Simulation summary

r2SCAN+rVV10 predicts that Cs3 Pr1 Se6 Tm2 in C2/m, #12 has a Tm–Se nearest-neighbor distance of 2.85 Å, a Pr–Se nearest-neighbor distance of 2.98 Å and a Cs–Se nearest-neighbor distance of 3.51 Å.
r2SCAN+rVV10 gives ZnCo2Se4 in C2/m a D_calc of 6.69 g/cm3, a ΔE vs. competing phases of 143 meV atom⁻¹ and a cohesive energy of 3.55 eV per atom.
r2SCAN+rVV10 gives Ac1 Ba2 Ce1 Se4 in P2/m, #10 a volume of 32 Å³ per atom.
PET-OMat-S (machine-learned potential) gives In1 Ni9 Sb2 in P-3m1, #164 an E_form of -0.1 eV per atom.
r2SCAN meta-GGA predicts that Cu4AuAl in C2/m has a bulk elastic modulus of 154 GPa.
HSE06 hybrid DFT gives Mg1 Mo2 O5 in Cmcm, #63 a theoretical smallest direct band-gap energy Eg,dir of 1.91 eV.
HSE06 hybrid DFT predicts that Ca1 Mg2 P2 in P-3m1, #164 has an E_form of -1.1 eV per atom.
r2SCAN meta-GGA gives In2 La1 Sc1 in P4/mmm, #123 an average atomic basin volume of lanthanum from Bader analysis of 26.0 Å3, an average atomic basin volume of scandium from Bader analysis of 13.8 Å3 and an average atomic basin volume of indium from Bader analysis of 33.0 Å3.
r2SCAN + spin-orbit coupling gives hole transport in Mg1 O10 P2 Ti2 in P2_1/c, #14 a thermoelectric power at 600 K and a carrier density of 1e+18 cm⁻³ of 799 uV/K, a thermoelectric power at 600 K and a carrier density of 1e+19 cm⁻³ of 600 uV/K, a thermoelectric power at 600 K and a carrier density of 1e+20 cm⁻³ of 402 uV/K and a thermoelectric power at 600 K and a carrier density of 1e+21 cm⁻³ of 205 uV/K.
r2SCAN meta-GGA gives C1 V3 in Cmcm, #63 a 11 component of the elastic stiffness tensor in Voigt notation of 479 GPa, a 12 component of the elastic stiffness tensor in Voigt notation of 132 GPa, a 13 component of the elastic stiffness tensor in Voigt notation of 171 GPa, a 22 component of the elastic stiffness tensor in Voigt notation of 412 GPa, a 23 component of the elastic stiffness tensor in Voigt notation of 194 GPa and a 33 component of the elastic stiffness tensor in Voigt notation of 457 GPa.
r2SCAN+rVV10 gives Bi1 Br2 Sb1 Sr4 in P2/m, #10 a Sr–Sb nearest-neighbor distance of 3.23 Å, a Sr–Bi nearest-neighbor distance of 3.26 Å and a Sr–Br nearest-neighbor distance of 3.39 Å.
r2SCAN+rVV10 gives Ta1 Te6 V2 in C2/m, #12 a shear modulus of elasticity of 17.1 GPa, a modulus of elasticity of 43.2 GPa, a Poisson ratio of 0.26, a D_calc of 7.03 g/cm3, a B of 27.5 GPa and an A^U of 2.0.
SCAN predicts that PtLiZn in I4mm (on the lattice of PtAuZn) has a density of states within about 0.2 eV of the Fermi energy of 0.250 states/eV per atom and a mean carrier speed at the Fermi energy of 9.251 10⁵ m/s.
r2SCAN meta-GGA predicts that Nb1 Pd12 Zr3 in P4/mmm, #123 has a m(Nb) of 0.80 Bohr magnetons.
HSE06 hybrid DFT predicts that a random alloy of Sc1.938Al0.062Te3 in Fddd has a theoretical Eg of 0.6 eV.
r2SCAN+rVV10 predicts that low-BaSi2O5 has a shear modulus of elasticity of 37 GPa and a modulus of elasticity of 93 GPa.
DFT-LDA gives Cu3Co2PtNi2 in Fmmm a density of states within about 0.2 eV of the Fermi energy of 1.517 states/eV per atom, a spin polarization P close to the Fermi level of -72.10 % and a largest local magnetic moment (spin contribution) of 1.536 Bohr magnetons.
r2SCAN meta-GGA predicts that HfRh6SiP3 in P-6 has a principal EFG component Vzz at the P site of 4.74 ×10²¹ V/m² and a quadrupole asymmetry parameter for phosphorus of 0.65.
When In1 Pd2 (Pnma) is measured, the formation enthalpy is -181.2 kJ/mol (powder, 320 K, liquid-tin solution calorimetry). HSE06 hybrid DFT gives In1 Pd2 in C2/m, #12 an E_form of -0.7 eV per atom.
PET-MAD-S 1.6+D3(BJ) (machine-learned potential) predicts that an ultrathin sheet of B2 O9 S2 in C2, #5 (layer count 1) has a cleaving energy of 0.2 J m-2.
r2SCAN+U predicts that CaZnVF6 in P-31c has a shear modulus of elasticity of 29.7 GPa, a modulus of elasticity of 79.5 GPa, a Poisson ratio of 0.34, a D_calc of 3.76 g/cm3, a B of 78.9 GPa and an A^U of 1.0.
HSE06 hybrid DFT gives F18 K1 Nb6 Y1 in R3, #146 a theoretical smallest direct band-gap energy Eg,dir of 2.23 eV and a theoretical Eg^SOC of 2.22 eV.
TPSS gives F6 Fe1 Ni1 in R-3, #148 a net spin moment of 0.8 μB per atom.
r2SCAN+rVV10 gives Ba2 Cu1 Sr1 in Cmcm, #63 a logarithmic derivative of the magnetic moment with respect to volume of -0.78 and a B of 12.9 GPa.
HSE06 hybrid DFT predicts that Cl3 La3 O6 U1 in P6_3/m, #176 has a theoretical Eg of 3.1 eV.
r2SCAN with HSE06 band edges predicts that F on S's site in CuInHfS4 in Imma (site 8h at 0 0.01 0.25, in the growth that favours it most) (remark: further charges may be stable) has a formation energy (EF = Eg/2) of 0.27 eV.
r2SCAN meta-GGA gives Sr2AuSn3 in Fmmm a DOS(EF) (with SOC) of 0.22 per eV per atom.
r2SCAN with HSE06 band edges gives V on Hf's site in Ba4Hf3O10 in I4/mmm (site 4e at 0 0 0.14) a full width at half maximum of the emission band at 300 K for electron capture at charge +1 of 0.64 eV.
r2SCAN meta-GGA gives Ga3AlN4 in Pm an Al–N nearest-neighbor distance of 1.89 Å and a Ga–N nearest-neighbor distance of 1.94 Å.
r2SCAN+rVV10 gives Ag2 Ba1 Se2 Si1 Te2 in C2, #5 an E_form of -0.8 eV per atom.
r2SCAN meta-GGA gives V4As3 in C2/m an interband ε2 averaged over 800–2500 nm of 29.
SCAN+rVV10 predicts that Co4 Ni3 Pt1 in P2/m, #10 (remark: doubtful: it includes the strain energy of another functional's geometry) has an E_form of 0.0 eV per atom.